First-principles data

| compound | symmetry | case | measured | method | result |
|---|---|---|---|---|---|
| Cs₂Ge₃Se₈Zn | P2₁2₁2₁ | - | a = 7.576, b = 12.619, c = 17.654 Å (293 K, diffraction, on the paper's own axes) | rVV10 | lattice parameter a 7.664 angstrom; cell parameter along the b axis 12.451 angstrom; unit cell dimension c 17.944 angstrom |
| Cr₂Mn₃V₄ | P3̄m1 | - | - | DFT-r2SCAN | lattice parameter a 4.032 angstrom; unit cell dimension c 7.490 angstrom; ρ_calc 7.440 g cm⁻³; average nearest-neighbor distance 2.434 angstrom; shortest interatomic distance d_min 2.397 angstrom |
| N₂Se₂Sr₅ | C2/m | at p = 2 GPa | - | DFT-HSE06 | lattice parameter a 13.92 angstrom; cell parameter along the b axis 5.031 angstrom; unit cell dimension c 7.912 angstrom; ρ_calc 4.529 g cm⁻³; average nearest-neighbor distance 2.640 angstrom; smallest first-neighbour distance of nitrogen 2.456 angstrom |
| ordered Mg₂Ta₀.₅Nb₀.₅N₃ | Cm | at p = 5 GPa | - | DFT-r2SCAN | lattice parameter a 6.350 angstrom; cell parameter along the b axis 10.45 angstrom; unit cell dimension c 4.294 angstrom; ρ_calc 5.305 g cm⁻³; average nearest-neighbor distance 1.993 angstrom; smallest first-neighbour distance of niobium 1.906 angstrom |
| AsMgNaO₄ | I4̄ | - | - | DFT-HSE06 | lattice parameter a 5.248 angstrom; unit cell dimension c 7.806 angstrom; ρ_calc 2.877 g cm⁻³; average nearest-neighbor distance 1.825 angstrom |
| L12 Ni₃Si | - | substitutional Ti on the Ni site, 1 of 24 replaced | - | DFT-r2SCAN | lattice parameter a 3.488 angstrom; average distance from the dopant site to its 12 nearest neighbors 2.514 angstrom; relative variation of the volume per atom 2.051 % |
| TaNb4Ru5 | P2/m | +0.8% uniaxial strain along [001] | - | DFT-r2SCAN | lattice parameter a 6.924 angstrom; cell parameter along the b axis 3.063 angstrom; unit cell dimension c 7.518 angstrom; ρ_calc 11.09 g cm⁻³; average nearest-neighbor distance 2.645 angstrom; smallest first-neighbour distance of tantalum 2.639 angstrom |
| Ba₄O₁₂PbZr₃ | Im3̄m | uniaxial strain ∥ [111]: +0.8% | - | DFT-HSE06 | lattice parameter a 8.427 angstrom; ρ_calc 6.784 g cm⁻³; average nearest-neighbor distance 2.265 angstrom; smallest first-neighbour distance of barium 2.968 angstrom; distance from Ba to its farthest first-shell neighbor 2.992 angstrom; mean strain normal to the load axis -0.212 % |
| Ca₂F₆Sr | P3̄1m | -0.8% (0001) biaxial strain | - | DFT-HSE06 | lattice parameter a 5.903 angstrom; unit cell dimension c 5.082 angstrom; ρ_calc 3.051 g cm⁻³; average nearest-neighbor distance 2.279 angstrom; smallest first-neighbour distance of fluorine 2.257 angstrom; distance from F to its farthest first-shell neighbor 2.454 angstrom |
| I | I4/mmm | - | I (I2 molecular solid, Cmce): density 4.93 g/cm³ (298 K) | r2SCAN+D3(BJ) | lattice parameter a 3.212 angstrom; unit cell dimension c 7.458 angstrom; ρ_calc 5.478 g cm⁻³; average nearest-neighbor distance 3.212 angstrom; smallest first-neighbour distance of iodine 3.212 angstrom; distance from I to its farthest first-shell neighbor 3.212 angstrom |
| Sn4TeS7 | P3m1 | - | - | HSE06+D3 | lattice parameter a 7.404 angstrom; unit cell dimension c 6.288 angstrom; ρ_calc 4.600 g cm⁻³; average nearest-neighbor distance 2.589 angstrom; average interlayer spacing 6.288 angstrom |
| AgAl₂AuO₄ | P6̄m2 | uniaxial strain ∥ [0001]: +3% | - | DFT-r2SCAN | lattice parameter a 2.875 angstrom; unit cell dimension c 12.61 angstrom; ρ_calc 7.780 g cm⁻³; average nearest-neighbor distance 1.987 angstrom; smallest first-neighbour distance of silver 2.173 angstrom; distance from Ag to its farthest first-shell neighbor 2.173 angstrom |
| MgSc2HfN4 | P2/m | +1% uniaxial strain along [100] | - | DFT-r2SCAN | lattice parameter a 5.517 angstrom; cell parameter along the b axis 3.176 angstrom; unit cell dimension c 5.478 angstrom; ρ_calc 6.394 g cm⁻³; average nearest-neighbor distance 2.229 angstrom; smallest first-neighbour distance of scandium 2.225 angstrom |
| As₅Ga₆P | Pmm2 | substitutional Pb on the Ga site (site 3 of 4), 1 of 12 replaced | - | DFT-r2SCAN | lattice parameter a 4.015 angstrom; cell parameter along the b axis 12.19 angstrom; unit cell dimension c 5.682 angstrom; average distance from the dopant site to its 4 nearest neighbors 2.740 angstrom; relative variation of the volume per atom 3.951 % |
| chalcopyrite AgInS2 | I-42d | Lu substituting for Ag, 25% Lu | - | DFT-PBEsol | lattice parameter a 5.935 angstrom; unit cell dimension c 11.51 angstrom; average distance from the dopant site to its 4 nearest neighbors 2.522 angstrom; relative variation of the volume per atom 6.212 % |
| TaNbC2 | Pmmn | - | - | DFT-r2SCAN | lattice parameter a 3.170 angstrom; cell parameter along the b axis 4.460 angstrom; unit cell dimension c 6.339 angstrom; ρ_calc 11.04 g cm⁻³; average nearest-neighbor distance 2.223 angstrom |